Computed values

According to DFT (r2SCAN), LaOs2Al2 (I4/mmm) has a formation energy of -0.28 eV/atom.
At the DFT (PBEsol) level, wurtzite AlN (P63mc) (at 20 GPa) shows a compression modulus of 276 GPa. Measurements on AlN (hexagonal, P63mc) at ambient pressure find a bulk modulus of 207.9 GPa.
At the rVV10 level, AlBAs2 (P-3m1) shows a volume per atom of 16.6 Å3/atom.
According to SevenNet-l3i5 (machine-learned potential), tetragonal Ca3BN3 (P4/mmm, tetragonal) (ε_biax = -1.2% in the (001) plane) has a volume per atom of 14.6 Å3/atom. Experimentally, unstrained Ca3BN3 (P4/mmm) has a volume of 14.78 Å³/atom (diffraction).
At the DFT (PBE) level, orthorhombic NaLu3O4I2 (Cmcm, orthorhombic) shows a ρ_calc of 6.85 g/cm3, an energy above the lowest-energy combination of other phases of 214 meV per atom and a cohesive energy (E_coh) of 5.46 eV/atom.
According to r2SCAN+rVV10, from the optical spectrum, BaMgHgP (P4/nmm) has an ωp,intra of 2.91 eV.
At the PET-OMat-S (machine-learned potential) level, Zn incorporated on the Cu sublattice in chalcopyrite copper aluminum sulfide (site fraction 1/8) shows a ΔE_sub of 0.29 eV.
According to DFT (r2SCAN), hexagonal tantalum diboride (external pressure of 3 GPa) has a density of states within about 0.2 eV of the Fermi energy of 0.317 states/eV per atom and a Fermi velocity averaged over the Fermi surface of 9.079 10⁵ m/s.
According to DFT (r2SCAN), monoclinic LiCuCoF6 (Pc, monoclinic) has a magnetic moment of 0.00 μB per atom.
At the TASK level, defect chalcopyrite CdGa2S4 (I-4) (at 1.5 GPa) shows an electron effective mass m* of 0.30 m_e. In experiments on CdGa2S4 (I-4) at ambient pressure, the electron mass is 0.21 m_e (single crystal, along c, 10 K, analysis of measured exciton spectra).
At the DFT (r2SCAN) level, tetragonal Ca2TiF6 (I4/mmm, tetragonal) shows a ρ_calc of 3.53 g/cm3 and a cohesive energy (E_coh) of 5.46 eV/atom.
At the HSEsol level, YBS3 (Pna21) shows a calculated bandgap energy of 3.18 eV.